{"compound": "Zr-Cu-Bi compound Zr5CuBi3", "space_group": "#193", "method": "r²SCAN+rVV10", "volume [Å³ per atom]": 22, "measured": "volume = 22.81 Å³/atom (293 K, diffraction)"}
{"compound": "barium iridium nitride Ba2IrN2", "space_group": "#139", "method": "r²SCAN", "remark": "metallic, and in good metals electrons carry most of the heat", "bulk over shear modulus": 2.16, "longitudinal sound speed [km/s]": 3.74, "transverse sound speed [km/s]": 2.00, "mean sound speed [km/s]": 2.24, "Debye temperature [K]": 236, "minimum lattice thermal conductivity [W/(m K)]": 0.54}
{"compound": "scandium bismuth sulfide ScBiS3", "space_group": "#161", "system": "+2% biaxial (0001) strain at constant perpendicular cell length", "method": "HSE06", "mean distance to the nearest neighbour [Å]": 2.609, "shortest distance from Bi to its first shell of neighbours [Å]": 2.704, "longest distance from Bi to its first shell of neighbours [Å]": 2.991}
{"compound": "AlBiGeO5", "space_group": "#55", "method": "r²SCAN", "elastic constant (C11) [GPa]": 246, "elastic constant (C12) [GPa]": 119, "elastic constant (C13) [GPa]": 104, "elastic constant (C22) [GPa]": 333, "elastic constant (C23) [GPa]": 137, "elastic constant (C33) [GPa]": 324}